Cd4O(OH)3Cl3 in C2/m by r2SCAN+rVV10 -> ρ_calc 4.64 g/cm^3, energy above the lowest-energy combination of other phases 57 meV/atom, cohesive energy 3.25 eV per atom
cubic BZO by SCAN -> formation energy -3.63 eV per atom [observed: formation enthalpy -1780 kJ/mol (298 K, Barin's thermochemical tables)]